| formula | volume of the unit cell [Å³], measured |
|---|---|
| Pt3Pb (Pm-3m, 4 atoms per cell, diffraction) | 66.18 |
| Co3Ag2P4O14 (P-1, 46 atoms per cell, diffraction) | 528.9 |